First-principles data

[MACE-MPA-0+D3(BJ) (machine-learned potential)] SbGaTe3 (P2_1/m) (remark: without LO-TO splitting): highest zone-center phonon frequency = 183 cm⁻¹
[r2SCAN] K2La2Ti3O10 (I4/mmm): elastic constant (C11) = 260 GPa, elastic constant (C12) = 69.9 GPa, elastic constant (C13) = 69.1 GPa, elastic constant (C33) = 148 GPa, elastic constant (C44) = 38.6 GPa, elastic constant (C66) = 97.7 GPa
[r2SCAN] intermetallic La3Ni7Rh2 (R-3m): field gradient Vzz (Rh) = -4.98 ×10²¹ V/m², field gradient's asymmetry (Rh) = 0.00
[PBEsol, with the gap widened to HSE06's] SrZn2O3 (Immm): electronic permittivity with the gap widened to HSE06's = 4.0, static permittivity with the gap widened to HSE06's = 27.3
[r2SCAN] Y6HfS8 (yttrium hafnium sulfide) (Fm-3m): nearest neighbours (Hf–S) = 2.65 Å, nearest neighbours (Y–S) = 2.74 Å
[r2SCAN] Na5ErMo4O16 (I41/a), at 300 K: frequency below which heat is carried (50%) = 38 cm-1, frequency below which heat is carried (90%) = 127 cm-1
[r2SCAN] CaAl4As4S (P6_3mc): computed least direct gap = 2.45 eV
[r2SCAN] Pd4As (palladium arsenide) (P-42_1c): colour CIELAB (L*) = 80, colour CIELAB (a*) = -1, colour CIELAB (b*) = 8, colour CIELAB (C*) = 8
[optB88-vdW] PdCrO2 (R-3m): spin moment of Cr = 2.21 μB [observed: ordered moment = 2.2 μB (for Cr, at 2 K, by neutron diffraction, on a single crystal)]
[r2SCAN] dhcp FeH (P6_3/mmc): magnetisation = 2.20 T, spin polarisation at Fermi level = -66 % [observed: FeH (ε' (double hcp), P63/mmc): saturation moment per atom = 1.1 μB (0 K, approximate, x about 1)]
[r2SCAN+U] BaFeF6 (R-3m): reflectance (450 nm) = 7 %, reflectance (550 nm) = 9 %, reflectance (633 nm) = 9 %, reflectance (650 nm) = 9 %
[rMS-RPBEl] NbGaF6 (niobium gallium fluoride) (P312), under biaxial strain of +0.8% in the (0001) plane: energy relative to the unstrained cell = -0.239 meV/atom, mean in-plane stress, positive in tension = 0.095 GPa
[r2SCAN+rVV10] CrNbSe4S (P2_1/m) (remark: without LO-TO splitting): highest zone-center phonon frequency = 366 cm⁻¹
[r2SCAN+rVV10] RbMn3Sb5 (rubidium manganese antimonide) (P6/mmm): nearest neighbours (Mn–Sb) = 2.74 Å, nearest neighbours (Rb–Sb) = 3.90 Å
[r2SCAN] BeCdSi2P4 (I-42m): net magnetic moment = 0.00 μB per atom
[r2SCANh] BaCuTe2 (barium copper telluride) (P4/nmm): density = 6.10 g/cm³, energy above competing phases = 31 meV/atom
[r2SCAN] LaBiO4 (lanthanum bismuth oxide) (I4_1/a): formation energy = -2.15 eV per atom
[r2SCAN] In11S16 (indium sulfide) (P-4m2): phonon-limited resistivity at 300 K along the best direction in r2SCAN, with any correction for spin-orbit coupling = 156.20 μΩ cm
[r2SCAN] Hf3SnN2 (hafnium tin nitride) (P6_3/mmc): width of hyperbolic range = 0.00 eV, mean interband ε2 from 800 to 2500 nm = 38
[MS-B86bl] intermetallic TiRu6Rh (Fm-3m): formation energy = -0.08 eV per atom
[r2SCAN] AgGaCr4Se8 (F-43m): elastic constant (C11) = 105 GPa, elastic constant (C12) = 59.1 GPa, elastic constant (C44) = 36.6 GPa
[r2SCAN] intermetallic HfCu4Ag (F-43m): net magnetic moment = 0.00 μB per atom
[HSE06] β-RbCuC2: computed band gap = 3.18 eV
[r2SCAN+rVV10] C15H12N2O2S (P2_1): volume = 9.9 Å³ per atom